Simulation summary

Dy2O3 (space group P6322)
functional: DFT-HSE06
remark: 4f levels left out
calculated lowest direct bandgap: 4.32 eV
observed: Dy2O3 (Ia-3): band gap = 5.0 eV

TlAgTe (space group Pnma, orthorhombic)
functional: DFT-HSE06
calculated lowest direct bandgap: 1.24 eV

BaCa2Br6 (space group I-42m)
functional: r2SCAN+rVV10
calculated lowest direct bandgap: 4.79 eV

RbInTeSe (space group Imm2, orthorhombic)
functional: DFT-HSE06
calculated lowest direct bandgap: 1.26 eV

LiCuAl2Se4 (space group I-4, tetragonal)
functional: DFT-HSE06
calculated lowest direct bandgap: 2.99 eV

BaSrScSbO6 (space group I-4, tetragonal)
functional: DFT-HSE06
calculated lowest direct bandgap: 5.65 eV
density: 6.04 g/cm^3
formation energy with respect to competing phases: 11 meV atom⁻¹

K2TeO4 (space group Fd-3m)
functional: DFT-HSE06
calculated lowest direct bandgap: 4.68 eV

lead metagermanate (space group R-3, rhombohedral)
functional: r2SCAN+rVV10
calculated lowest direct bandgap: 3.60 eV

Na3VS4 (space group I-43m)
functional: DFT-HSE06
calculated lowest direct bandgap: 1.95 eV
observed: Na3VS4 (P-421c): optical gap = 2.1 eV (roughly, at an unstated temperature, by diffuse reflectance, on a powder)

K2ThMo3O12 (space group C2/c, monoclinic)
functional: DFT-HSE06
calculated lowest direct bandgap: 5.06 eV

K3NaS2 (space group P21/m, monoclinic)
functional: HSEsol
calculated lowest direct bandgap: 3.46 eV
density: 2.10 g/cm^3
formation energy with respect to competing phases: 14 meV atom⁻¹

NaPa2TaO8 (space group I-42m, tetragonal)
functional: DFT-HSE06
calculated lowest direct bandgap: 4.75 eV

Ag2PbHgCl6 (space group R3, rhombohedral)
functional: DFT-HSE06
calculated lowest direct bandgap: 3.29 eV

RbKTiSe3 (space group Cmcm, orthorhombic)
functional: DFT-HSE06
calculated lowest direct bandgap: 2.13 eV

Al4As3P (space group P3m1)
functional: DFT-HSE06
calculated lowest direct bandgap: 2.57 eV

Li2CrH7 (space group I4/mmm, tetragonal)
functional: DFT-HSE06
calculated lowest direct bandgap: 2.43 eV